DFT results

Formula  Symmetry  measured  Theory  Theoretical Eg (HISS) [eV]  Theoretical HISS minimum direct gap minus fundamental gap [eV]
MgZn3O4  Cm  MgZn3O4 (alloy, P63mc): band gap 3.83 eV (film, optical absorption)  HISS  4.00  0.00